- MnSn2SbO8 (Cmmm): r2SCAN+U 5s orbital population per Sb atom (occupied states) 0.7, VBM-referenced center of mass of the occupied Sb 5s partial DOS -9.17 eV, 5p orbital population per Sb atom (occupied states) 1.1, VBM-referenced center of mass of the occupied Sb 5p partial DOS -5.74 eV, 2p orbital population per O atom (occupied states) 5.1, VBM-referenced center of mass of the occupied O 2p partial DOS -3.53 eV
- monoclinic chromium vanadium sulfide CrVS3 (No. 11): r2SCAN mh* (∥ b) 2.2 m_e, m* of holes at 24° from the c-axis 4.2 m_e, effective mass of holes at 24° to the bc-plane normal 12 m_e
- Ti6ZnSb (Pm-3): r2SCAN ΔHf -0.26 eV/atom
- monoclinic PdP2 (palladium diphosphide) (No. 15), Ge_P, in the growth limit that most favours this defect: r2SCAN with HSE06 band edges defect formation enthalpy with the Fermi energy at midgap 0.75 eV
- B3 beryllium telluride: AM05 G (polycrystalline average) 40.9 GPa, effective isotropic Young modulus Y 99.3 GPa, isotropic transverse contraction ratio 0.215, elastic stiffness constant C11 98.4 GPa, elastic stiffness constant C12 38.0 GPa, elastic stiffness constant C13 38.0 GPa [measured: BeTe (F-43m): C11 = 89 GPa (film, Raman frequencies of folded acoustic phonons)]
- tetragonal Pt-Au-Ga compound PtAuGa4 (No. 123): r2SCAN mean atoms-in-molecules (AIM) charge on Pt -1.40 e, mean atoms-in-molecules (AIM) charge on Au -1.17 e, mean atoms-in-molecules (AIM) charge on Ga 0.64 e
- monoclinic Sn4TeSe2S (No. 10), free holes: r2SCAN + SOC (remark: The undoped crystal's own electrons and holes change the coefficient by 10 μV/K or more up to 10¹⁹ per cm³ at 300 K, up to 10²⁰ at 600 K and up to 10²⁰ at 900 K, and the second set's often at heavier doping and lower temperature too. Those values, of which some even have their sign reversed, hang on the overlap, and on giving electrons and holes the same relaxation time. r2SCAN can close a real gap. HSE06 gives these bands no gap) maximum PF/τ at room temperature 32 ×10¹⁰ W/(m K² s), maximum PF/τ at 600 K 87 ×10¹⁰ W/(m K² s), maximum PF/τ at 900 K 130 ×10¹⁰ W/(m K² s)
- cubic strontium calcium oxide SrCa3O4 (No. 221): r2SCAN ΔHf -3.12 eV/atom
- Ba3Rh2RuO9 (R3m), (0001) surface, ending in half a plane of O over Ru: r2SCAN work function Φ 5.88 eV
- tetragonal Ti-Ni-Ir compound Ti5NiIr4 (No. 123): r2SCAN electronic density of states N(EF) with SO coupling 0.95 per eV per atom, atomization energy per atom with SOC 6.15 eV/atom
- AgZnCr4Se8 (F-43m), neutral Se vacancy, site 16e at 0.86 0.86 0.86, Se-rich: r2SCAN ΔEf without atomic relaxation 2.16 eV, ΔM_net 1.1 μB
- tetragonal In2GaBSb4 (No. 121): PET-OMAD-S (machine-learned potential) elastic stiffness constant C44 34.83 GPa, VRH Poisson's ratio 0.295, Vickers hardness predicted by an empirical model 3.853 GPa, longitudinal sound speed in the polycrystalline material 3.864 km/s, polycrystalline transverse sound velocity 2.085 km/s, elastic-constant Debye temperature TD 227.7 K